Calculated properties

When the Zn3Pt(100) surface (I4/mmm, No. 139) (5.7 Å slab) is calculated with HSE06, the calculated band-gap energy is 0.00 eV.

We ran r2SCAN on a crystalline Os3Zr gate electrode on HfO2, interfacial oxygen 2 nm⁻² (remark: a learned potential made the glass; this method failed its lab check) and found that its metal gate effective work function is 4.388 eV.

When AlW2C (P63/mmc, No. 194) is calculated with r2SCAN, the bulk modulus B0 is 193 GPa.

When GaPtTa (P63/mmc, No. 194) is calculated with r2SCAN, the 400–700 nm absorption cross section per volume of a sphere in water in the small-particle limit is 13 μm²/μm³ and the 700–1350 nm absorption cross section per volume of a sphere in water in the small-particle limit is 4.3 μm²/μm³.

We ran PBEsol on Cd4STe3 (R3m, No. 160) and found that its lowest optical phonon frequency at Γ (imaginary shown as negative) is 23.38 cm^-1, its average κL at 300 K is 3.257 W/(m·K), its κL perpendicular to c at 300 K is 3.373 W/(m·K) and its average lattice thermal conductivity of the isotopically pure crystal at 300 K is 3.295 W/(m·K).

We ran r2SCAN+U+rVV10 on ZrFeI6 (P-31m, No. 162) and found that its formation energy relative to the convex hull is 3 meV per atom, its density is 5.05 g/cm^3 and its spin-orbit-corrected formation energy per atom is -0.806 eV per atom.

We ran HSE06+BSE on C3H12AlN (R3m, No. 160) and found that its binding energy E_bind of the lowest momentum-direct exciton is 2.079 eV, its lowest dipole-allowed exciton energy is 4.740 eV and its n_BSE(589 nm) is 1.706.

When Ag2RbF7 (C2/c, No. 15) is calculated with r2SCAN, the formation energy relative to the convex hull is 0.0 meV per atom, the atomization energy per atom is 2.88 eV per atom and the density is 4.37 g/cm^3.

When the ScRbTe2(11-20) surface (R-3m, No. 166) (4.3 Å slab) is calculated with PBEsol, the surface IP is 4.86 eV.

We ran r2SCAN+U on VCuF4 (P21212, No. 18) and found that its calculated band-gap energy is 0.00 eV.

When BiAc3K4O8 (R-3m, No. 166) is calculated with r2SCAN shifted to the HSE06 gap, the refractive index at 589 nm (E ⊥ c) is 2.05 and the c-axis refractive index at 589 nm is 1.92.

In experiments on unstrained Ta2O5 (Amm2), the band gap is 4.0 eV (powder, diffuse reflectance). When tantalum pentoxide (Pmmn, No. 59) (+3% strain along the [010] axis, no transverse cell relaxation) is calculated with HSE06, the calculated Eg^dir is 4.237 eV.